First-principles data

With r²SCAN, we obtain for CaAu4Zn2Ga in R-3m a quadrupole coupling size (Zn) of 18.5 MHz, a highest NQR line (Zn) of 5.54 MHz, a field gradient Vzz (Ga) of 2.40 ×10²¹ V/m², a field gradient's asymmetry (Ga) of 0.00, a quadrupole coupling size (Ga) of 9.93 MHz and a highest NQR line (Ga) of 4.97 MHz.
Calculations on Ge2 N6 Sr5 in C2/c with r²SCAN yield an electronic permittivity of 5.21, an ionic permittivity of 19.5, a refractive index of 2.28, a birefringence of 0.019, a reflectance below the gap of 0.153 and an electronic polarisability of 31.7 Å³ per formula unit.
With r2SCAN+SOC, we obtain for Sn7GeO16 in Immm a undoped Seebeck coefficient with scattering by density of states (900 K) of -990 μV/K.
With GGA-PBEsol, we obtain for B3 BeTe (under biaxial strain of +0.8% in the (111) plane) a volume of 22.3 Å³/atom.
Calculations on Rh2TiGe in I4/mmm with r²SCAN yield an electrons per atom (filled shells, Rh 4d) of 8.3, a band centre from the Fermi level (filled shells, Rh 4d) of -3.42 eV, an electrons per atom (filled shells, Ti 3d) of 2.8, a band centre from the Fermi level (filled shells, Ti 3d) of -2.97 eV, an electrons per atom (filled shells, Ge 4s) of 1.4 and a band centre from the Fermi level (filled shells, Ge 4s) of -10.18 eV.
With r2SCAN+rVV10 with HSE06 band edges, we obtain for a vacancy on the Ga sublattice in zinc-blende GaSb (in the growth limit that most favours this defect) (remark: further charges may be stable) a formation energy with Fermi level in mid gap of 1.55 eV.
With r²SCAN, we obtain for IrP2 in P21/c (carriers: holes, per-atom: 0.1) a superconducting temperature with 0.1 holes per atom in r2SCAN of 13.6 K, a superconducting temperature by anisotropic theory with 0.1 holes per atom in r2SCAN of 15.8 K, an electron-phonon coupling λ with 0.1 holes per atom in r2SCAN of 0.84 and a logarithmic mean energy of the phonons that couple with 0.1 holes per atom in r2SCAN of 23.5 meV.
Calculations on the Ba-Mg-Pd compound BaMg<sub>4</sub>Pd in Pmma with r²SCAN yield a states at the Fermi level of 0.55 per eV per atom.
Calculations on K<sub>3</sub>CdH<sub>5</sub> (potassium cadmium hydride) in I4/mcm with r²SCAN yield a mean Bader charge (K) of 0.81 e, a mean Bader charge (Cd) of 0.48 e and a mean Bader charge (H) of -0.58 e.
With LDA, we obtain for B3 In3 N4 Sb2 in Amm2 a density of states within about 0.4 eV of the Fermi level of 0.159 states/eV per atom.
Calculations on CuInBr<sub>4</sub> (copper indium bromide) in P-42c with r2SCAN+SOC yield a valence spin splitting of 0.00 meV, a valence spin splitting coefficient α of 0.07 eV Å and a conduction spin splitting of 0.00 meV.
With r2SCAN+U, we obtain for Co3 Ni1 O16 P4 in Pm a log moment slope with log volume of 0.27 and a hydrostatic bulk modulus of 64.5 GPa.
Calculations on Zr2WSi2 in P4/mbm with HSE12 yield a calculated band gap of 0.00 eV.
With r²SCAN, we obtain for monoclinic NiP2 in C2/c (at 300 K) a frequency below which heat is carried (50%) of 91 cm-1 and a frequency below which heat is carried (90%) of 195 cm-1.
With r²SCAN, we obtain for the Sc-Mg-Ir-Ga compound ScMgIr<sub>4</sub>Ga<sub>2</sub> in P4/mmm an elastic constant (C11) of 358 GPa, an elastic constant (C12) of 122 GPa, an elastic constant (C13) of 150 GPa, an elastic constant (C33) of 338 GPa, an elastic constant (C44) of 114 GPa and an elastic constant (C66) of 95.1 GPa.
Calculations on Sc2CoRh in Fm-3m with r²SCAN yield a volume of 16.1 Å³/atom.
With r2SCAN's harmonic phonons, and in part a learned potential's expansion of a structure that it relaxed and DFT didn't, we obtain for CaAl<sub>2</sub>C<sub>2</sub> (calcium aluminum carbide) in P-3m1 a zero-point shift of the gap, with r2SCAN's phonons of -134 meV, a shift of the gap at 300 K from the static crystal's, with r2SCAN's phonons of -152 meV and a change of the gap with temperature near 300 K, with r2SCAN's phonons of -0.140 meV/K.
Calculations on the V-Mo-Al compound V<sub>4</sub>MoAl in P4/mmm with r²SCAN yield a resistivity times mean free path along worst axis of 34.7 ×10⁻¹⁶ Ω m².
Calculations on Mg3WO6 in R-3 with r²SCAN yield a shear modulus of 73 GPa and a Young's modulus of 188 GPa.
Calculations on the Sc-Cu-Ga compound Sc<sub>2</sub>Cu<sub>5</sub>Ga<sub>3</sub> in R-3m (spin-orbit: if heavy) with linear response in r2SCAN yield an electron-phonon coupling λ of 0.43.
With HSE06, we obtain for the Co-Ni-Al compound Co<sub>3</sub>NiAl<sub>2</sub> in Cm (under biaxial strain of +1.6% in the (100) plane) a magnetic moment of 0.97 μB/atom.
With r2SCAN+rVV10, we obtain for Mn<sub>2</sub>Ga<sub>2</sub>Se<sub>5</sub> (manganese gallium selenide) in P-3m1 a formation energy of -0.79 eV/atom.
With PBEsol+DMFT at 600 K with a fixed double counting, paramagnetic, we obtain for Ti7MnAl24 in P4/mmm a paramagnet's gap by DMFT of 0.0 eV, an instantaneous local moment by DMFT of 2.59 μB and a lasting local moment by DMFT of 1.93 μB.
Experiment gives SiO2 (P42/mnm) an optical gap of 8.75 eV (single crystal, 290 K, optical absorption threshold). Calculations on SiO2 in I41/amd with ωB97X yield a calculated smallest direct gap of 14.70 eV.
With r²SCAN, we obtain for Li4AgU3S8 in R-3m a states at Fermi level with spin-orbit coupling of 0.28 per eV per atom.
Calculations on Pb2WO5 in C2/c with GGA-PBEsol yield a shear modulus (Hill average) of 34.80 GPa, a Young's modulus (Hill average) of 92.84 GPa, a highest zone-centre vibration of the computed cell of 863.0 cm⁻¹, a Poisson's ratio (Hill average) of 0.334, a longitudinal speed of sound in a polycrystal of 3.824 km/s and a transverse speed of sound in a polycrystal of 1.909 km/s.
Calculations on the Ba-Sr-Ag compound Ba<sub>12</sub>SrAg<sub>6</sub> in Im-3 with r²SCAN yield a hydrostatic bulk modulus of 11.4 GPa.
With OFR2, we obtain for the Zr-Sc-Au compound Zr<sub>3</sub>ScAu<sub>4</sub> in I4mm a formation energy of -0.60 eV/atom.
Calculations on NaTlZnI<sub>4</sub> (sodium thallium zinc iodide) in P2<sub>1</sub>/m with r2SCAN+rVV10 yield a calculated least direct gap of 3.21 eV and a calculated band gap with spin-orbit coupling of 2.77 eV.
Calculations on CsTl<sub>2</sub>CeBr<sub>6</sub> (cesium thallium cerium bromide) in P2<sub>1</sub>/c with r2SCAN+U yield an electrons per atom (filled shells, Ce 4f) of 1.2, a band centre from the valence band top (filled shells, Ce 4f) of -0.17 eV, an electrons per atom (filled shells, Br 4p) of 5.4 and a band centre from the valence band top (filled shells, Br 4p) of -2.24 eV.
Calculations on the Ba-Pt-Ag-Sn compound Ba<sub>2</sub>Pt<sub>4</sub>AgSn<sub>3</sub> in P-4m2 with r²SCAN yield a plasma frequency of 4.23 eV, a rms Fermi velocity of 5.86 ×10⁵ m/s, a resistivity times mean free path of 16.5 ×10⁻¹⁶ Ω m², a lowest plasma frequency of 3.00 eV, a highest plasma frequency of 4.73 eV and a resistivity times mean free path along best axis of 13.1 ×10⁻¹⁶ Ω m².
With r2SCAN+rVV10, we obtain for Na<sub>2</sub>YNpTe<sub>4</sub> (sodium yttrium neptunium telluride) in P2/m a field gradient Vzz (Y) of -0.23 ×10²¹ V/m² and a field gradient's asymmetry (Y) of 0.71.